r2SCANh gives dimorphite (As4S3) a unit-cell parameter a of 9.427 Å, a cell length b of 8.251 Å and a cell parameter along the c axis of 10.552 Å. Experiment gives it a = 11.21, b = 9.9, c = 6.58 Å (diffraction, on the paper's own axes). HSE06 predicts that Cu2S [Cmc2_1, #36] has a calculated smallest direct gap of 2.15 eV. When Cu2S (γ) is measured, the smallest direct gap is 1.7 eV (film, 300 K, transmission and reflection). HSE06 gives RbNdS2 [R-3m, #166] a net spin moment of 0.75 μB per atom. r2SCAN gives Zr3RuAl3Si2 [P-62m] a bulk modulus B of 143 GPa. r2SCAN predicts that Ca2CuSi2 [C2/m, #12] has an elastic constant C11 of 115 GPa, an elastic constant C12 of 39.2 GPa, an elastic constant C13 of 23.5 GPa, an elastic constant C22 of 135 GPa, an elastic constant C23 of 36.7 GPa and an elastic constant C33 of 119 GPa. r2SCAN predicts that FeNi5Al6 [Cmmm, #65] has a magnetic moment at the Fe site of 1.47 Bohr magnetons. r2SCAN predicts that FePt6Sn [P4/mmm] (remark: metallic, and in good metals electrons carry most of the heat) has a ratio of bulk to shear moduli (K/G) of 3.14, a longitudinal sound velocity of 4.29 km s⁻¹, a transverse acoustic velocity of 2.03 km s⁻¹, a Debye-averaged speed of sound of 2.28 km s⁻¹, a T_Debye of 273 K and a minimum lattice thermal conductivity of 0.75 W/mK. r2SCAN predicts that Ni5Pt6In [P2/m] has a saturation magnetisation μ_0M_s of 0.44 T and a spin polarization ratio at the Fermi level of -64 %. r2SCAN predicts that FeIr3Ag2Rh10 [Pmm2, #25] (far pair) (remark: doubtful) has a cell spin magnetic moment of 4.894 Bohr magnetons. r2SCAN+rVV10 predicts that Sr2ZnSb2 [Cmc2_1, #36] has an atomic volume of 31.8 A^3/atom. r2SCAN with HSE06 band edges gives the point defect Sb_Si in α-quartz SiO2 a ZPL (h⁺ capture at q = -1) of 4.24 eV, an E_rel (h⁺ capture at q = -1) of 1.48 eV, an average phonon energy ⟨ħω⟩ for hole trapping at a defect of charge -1 of 65 meV, a classical barrier for nonradiative hole capture in charge state -1 of 1.29 eV, an emission peak energy for radiative hole capture in charge state -1 of 2.76 eV and a spectral width of the emission at T = 300 K (h⁺ capture, initial q = -1) of 0.79 eV. r2SCAN+U+rVV10 predicts that Y2CoSnO6 [R-3m, #166] has a calculated band-gap energy of 1.52 eV. r2SCAN gives Zr2PdPtAl2 [P-6m2, #187] an interband ε_2 at 3 eV of 11 and an interband ε_2 at 5 eV of 8.4. r2SCAN gives chalcopyrite ZnSiAs2 a softest optical mode frequency at q = 0 (negative if unstable) of 81.23 cm⁻¹, a κ_l,avg (300 K) of 21.89 W/mK, a lattice contribution to the thermal conductivity normal to the c axis at 300 K of 21.92 W/mK, a κ_ph ∥ c at 300 K of 21.83 W/mK and an isotopically pure lattice thermal conductivity κ_pure at 300 K, averaged over x, y and z of 22.78 W/mK. Experiment gives it a thermal conductivity of 0.14 W/(cm K) (300 K) and a thermal conductivity of 14 W/(m K) (300 K). r2SCAN gives V2MnRh [P4/mmm, #123] a worst-axis ρ_0λ of 9.04 ×10⁻¹⁶ Ω m² and a transport spin polarisation of -8 %. r2SCAN predicts that Ca3Ag2Au [P4/mmm] has an intraband plasma frequency of 6.04 eV, a square root of the mean-square Fermi velocity of 6.74 ×10⁵ m/s, a resistivity–mean free path product (ρλ) of 10.3 ×10⁻¹⁶ Ω m², an ω_p,min of 5.95 eV, a highest plasma frequency ω_p in any direction of 6.21 eV and a best-axis ρλ of 10.3 ×10⁻¹⁶ Ω m². r2SCAN+rVV10 predicts that In4Bi3 [R-3] has a DOS at the Fermi level (SOC included) of 0.48 per eV per atom. PBEsol gives Ac3MgIr [R3m, #160] a bulk modulus K of 45 GPa. r2SCAN gives ordered Hf0.25Zr0.75 [Pmm2, #25] an ε_1 at 633 nm of -3.3 and an imaginary part of the dielectric function at 633 nm of 30. vdW-DF-cx predicts that SiHF3 [Cmc2_1, #36] (at 6 GPa) has a softest optical mode frequency at q = 0 (negative if unstable) of 97.54 cm⁻¹. HSE06 gives BaPd2Cu3 [P6/mmm, #191] a ΔE_f of -0.33 eV atom⁻¹. r2SCAN predicts that Mg6Pd2Pt [P-3m1, #164] has a principal EFG component V_zz at the Pd site of -1.89 ×10²¹ V/m², a (V_xx − V_yy)/V_zz at the Pd site of 0.00, a Pd quadrupolar coupling magnitude of 30.1 MHz and a highest NQR transition frequency for Pd of 9.04 MHz. r2SCAN predicts that Ga2AlSb3 [Pmm2, #25] has a unit-cell parameter a of 4.350 Å, a cell length b of 13.06 Å and a cell parameter along the c axis of 6.135 Å. r2SCAN gives Mn2AuN [P21/m] an elastic constant C11 of 196 GPa, an elastic constant C12 of 90.0 GPa, an elastic constant C13 of 80.2 GPa, an elastic constant C22 of 219 GPa, an elastic constant C23 of 93.2 GPa and an elastic constant C33 of 213 GPa. r2SCAN+rVV10 with HSE06 band edges gives cubic Ta(100) on top of orthorhombic Bi2TeO6(010) (remark: this method failed a lab check: a barrier's change between two metals on one substrate) an n-SBH of 0.698 eV and a p-SBH of 2.27 eV. r2SCAN+U gives TlNi(SO4)2 [C2/m] a ΔE_f of -1.38 eV atom⁻¹. Stillinger-Weber (force field) predicts that Hg2ZnSeTe2 [Imm2, #44] (-3.6% uniaxial strain along [100]) has a softest optical mode frequency at q = 0 (negative if unstable) of 45.47 cm⁻¹. rVV10 gives VWSe2Te2 [P3m1] an atomic volume of 23.8 A^3/atom. HSE06 gives Ba3Bi2Sb4 [C2/m, #12] a calculated E_g (with SOC) of 0.00 eV. r2SCAN gives CaZrO3 [R3c] an elastic constant C11 of 292 GPa, an elastic constant C12 of 127 GPa, an elastic constant C13 of 98.9 GPa, an elastic constant C33 of 202 GPa, an elastic constant C44 of 78.3 GPa and an elastic constant C14 of 3.9 GPa. HSE06 gives BaPdS2 [Cmcm, #63] a ΔE_f of -1.44 eV atom⁻¹. r2SCAN predicts that MgBeS2 [Cm, #8] (remark: signs depend on the cell's orientation) has an EO coefficient r21 of -0.08 pm/V, an EO coefficient r31 of -0.05 pm/V, an EO coefficient r13 of -0.04 pm/V and an EO coefficient r51 of -0.02 pm/V.